HSE06 predicts that KCrSn2Cl8 in P-1 has a highest Cr on-site moment magnitude within atom-centered spheres of 2.75 μB.
r2SCAN with HSE06 band edges gives a nitrogen-for-oxygen substitution in MoO$_{3}$ (molybdenum trioxide) in #33 (4a position with (x, y, z) = (0.25, 0.27, 0.04)) a transition level ε(+3/+2) measured from the VBM of 1.61 eV and a transition level ε(+3/+2) measured down from the CBM of 1.47 eV.
r²SCAN predicts that TiAu4 in I4/m has a B$_{0}$ of 158 GPa.
GW (G0W0 from r2SCAN) gives Ag$_{2}$GeS$_{3}$ in #36 (biaxially strained by +2.4% in the (100) plane) a computed E$_{g}$ of 1.4 eV. Experiment gives unstrained Ag2GeS3 (Cmc21) a band gap of 1.98 eV (optical absorption edge).